When the (100) surface of half-Heusler TiRhSb in F-43m (ending in TiSb over Rh, from the bulk band edges) is calculated with DFT (r2SCAN), the conduction band minimum below the vacuum level is 3.37 eV.

We ran r2SCAN with spin–orbit coupling on Zn2VN3 in #36 and found that its intrinsic σ/τ at 900 K is 0.00084 ×10¹⁸ per Ω m s.

When the (100) surface of orthorhombic CaVO3 in Pnma is calculated with DFT (r2SCAN), the electron work function is 3.84 eV.

When selenium substituting for silicon in O66.67Si33.33 glass is calculated with hybrid DFT (HSE06) (remark: this method missed its lab check; a learned potential made the glass; HSE06 spreads holes too much in silica; only 3 of 6 sites gave a value; often inside a band), the σ of the vertical level E − EV over sites, q = +1 → +2 is 0.09 eV.

When a TaSi2 contact to GaAs(110) is calculated with DFT (r2SCAN), the interfacial energy is 1.51 J/m2.

We ran r2SCAN+rVV10 on CdSbSe2Cl in #12 and found that its me* is 0.30 m_e.

We ran r2SCAN with spin–orbit coupling on electron carriers in silver copper sulfide (AgCuS) in #63 (remark: The undoped crystal's own electrons and holes change the coefficient by 10 μV/K or more up to 10¹⁹ per cm³ at 600 K and up to 10¹⁹ at 900 K, and the second set's often at heavier doping and lower temperature too. Those values hang on the gap, and on giving electrons and holes the same relaxation time. r2SCAN usually makes a gap too narrow. HSE06 gives these bands a gap of 1.03 eV) and found that its (PF/τ)_max (600 K) is 60 ×10¹⁰ W/(m K² s).

We ran r2SCAN+rVV10 on AlGeTe3(10-11) surface in #162 (top layer Te, then Al, from the bulk band edges) and found that its surface ionization energy is 5.58 eV.

When BaPdSn in P21/c is calculated with DFT (r2SCAN), the DOS at the Fermi level is 0.22 per eV per atom.

When SrCuSb2 in #129 is calculated with r2SCAN+rVV10, the interband ε2 at 0.5 eV is 34, the interband ε2 at 0.75 eV is 28, the interband ε2 at 1 eV is 14, the interband ε2 at 1.25 eV is 7.1, the interband ε2 at 1.5 eV is 3.5 and the interband ε2 at 2 eV is 4.3.

We ran r2SCAN+rVV10 on the (110) surface of BiIn3Te2 in I4/mmm (ending in BiIn3Te2 over BiIn3Te2) and found that its electron work function is 4.35 eV.

When Ni7Ga2Ge2 in P-6m2 is calculated with DFT (r2SCAN), the reflectance at 450 nm is 39 %, the reflectance at 550 nm is 50 %, the reflectance at 633 nm is 56 % and the reflectance at 650 nm is 57 %.

We ran DFT (r2SCAN) on Mg5ZnO6 in #12 (at 300 K) and found that its lattice thermal conductivity along the a axis within a single 100 nm grain is 11 W m⁻¹ K⁻¹, its lattice thermal conductivity along the b axis within a single 100 nm grain is 9.3 W m⁻¹ K⁻¹ and its intragrain lattice thermal conductivity along c for a grain size of 100 nm is 10 W m⁻¹ K⁻¹.

When Cr2Cd2C in P-3m1 is calculated with DFT (r2SCAN), the heat of formation is 0.04 eV/atom.

We ran r2SCAN+rVV10 on BiSbTeSe2 in R3m (remark: without LO-TO splitting) and found that its highest phonon wavenumber at q = 0 (without LO–TO splitting) is 187 cm⁻¹. In experiments on BiSbTeSe2 (R3m), the highest zone-centre phonon is 186.6 cm⁻¹ (5 K, polarised Raman scattering).

We ran DFT (r2SCAN) on Sc4RhGe8 in #25 and found that its 3d-projected electron count per Sc site in the occupied bands is 1.9, its occupied Sc 3d band centre relative to EF is -2.01 eV, its 4d-projected electron count per Rh site in the occupied bands is 8.4, its occupied Rh 4d band centre relative to EF is -3.16 eV, its 4s-projected electron count per Ge site in the occupied bands is 1.4 and its occupied Ge 4s band centre relative to EF is -8.59 eV.

We ran hybrid DFT (HSE06) on La2Mn2O7 in #227 and found that its strongest IR peak position in HSE06 is 296 cm⁻¹, its HSE06 IIR of the most intense line is 8019 km/mol per formula unit, its total IR intensity per unit volume (HSE06) is 113.49 km/mol per Å³, its relative contribution of the most intense peak to the total infrared intensity at the HSE06 level is 53 % and its highest zone-centre vibrational wavenumber from HSE06, excluding the LO shift is 629 cm⁻¹.

When Ca3PtSn3Ge2 in #189 is calculated with DFT (r2SCAN), the reflectance at 450 nm is 54 %, the reflectance at 550 nm is 56 %, the reflectance at 633 nm is 57 % and the reflectance at 650 nm is 56 %.

We ran DFT (r2SCAN) on Ti2NbC in #12 and found that its frequency of the highest phonon mode is 712 cm⁻¹, its mean phonon frequency is 316 cm⁻¹, its Debye temperature θD from the average phonon frequency is 607 K, its widest phononic band gap is 180 cm⁻¹, its energy of zero-point lattice vibrations is 58.8 meV per atom and its specific heat cv at 298 K is 0.399 J/g·K.

We ran HSE06 with spin–orbit coupling on the junction between AlAs1−xSbx (x = 0.875) and GaSb, strained to GaSb (001) and found that its conduction band offset Ec(second layer) − Ec(first layer) is -0.405 eV, its valence band offset Ev(first layer) − Ev(second layer) is -0.514 eV, its calculated energy gap of the first layer is 1.508 eV and its calculated energy gap of the second layer is 0.589 eV.

We ran DFT (r2SCAN) on the (01-12) facet of tin ditelluride (SnTe2) in #164 and found that its electron work function is 5.38 eV.

When Tl4CdV5O15Cl in #75 is calculated with DFT (r2SCAN), the energy above the hull (EAH) is 0.0 meV per atom, the cohesive energy of the solid is 5.06 eV/atom, the volumetric mass density is 5.30 g/cm3 and the formation energy with SOC is -2.081 eV/atom.

We ran r2SCAN+rVV10 on C20H15I2NO in #2 and found that its minimum C–H interatomic distance is 1.08 angstrom, its minimum C–O interatomic distance is 1.23 angstrom, its minimum C–N interatomic distance is 1.36 angstrom, its dNN(C–C) is 1.39 angstrom and its minimum C–I interatomic distance is 2.10 angstrom.

We ran DFT (r2SCAN) on PdPt12Sn3 in #123 and found that its reflectance at 450 nm is 59 %, its reflectance at 550 nm is 60 %, its reflectance at 633 nm is 60 % and its reflectance at 650 nm is 60 %.